Computed values

crystal; space group; case; functional; result; expt.
Na4Fr4Te3Se; I4mm; -; HSE06; minimum optical phonon frequency ω_min at the Γ point (imaginary modes negative) 27.55 1/cm; -
CoBaN; Pnma; -; HSE06; calculated band gap Eg 0.90 eV; -
CrK2Br6; Fm-3m; -; r2SCAN+U+rVV10; volume per atom 29.1 Å³ per atom; -
α-MgH2; P42/mnm; (100) surface, ending in H over Mg, from the bulk band edges; r²SCAN; E_vac − E_CBM 2.56 eV; -
Ga3CoY; Pnma; -; r²SCAN; "PDOS(EF) of yttrium 4d orbitals per eV per atom of Y 0.53; PDOS(EF) of cobalt 3d orbitals per eV per atom of Co 0.80; PDOS(EF) of gallium 4s orbitals per eV per atom of Ga 0.024; PDOS(EF) of gallium 4p orbitals per eV per atom of Ga 0.22"; -
ThSO7Te; P21/c; -; r2SCAN and r2SCAN+rVV10; highest polar LO phonon frequency 1263 1/cm; -
cubic CuI (110)/cubic La2Zr2O7 (110) heterointerface; -; -; r2SCAN+rVV10 with HSE06 band edges; "VBO (CuI relative to La2Zr2O7) 2.16 eV; CBO (CuI relative to La2Zr2O7) -0.832 eV"; -
AgInSe2; Pm; Pm order with 67% unlike pairs; MACE-MPA-0 (machine-learned potential); volume per atom 29.1 Å³ per atom; AgInSe2 (I-42d): volume 27.00 Å³/atom (diffraction)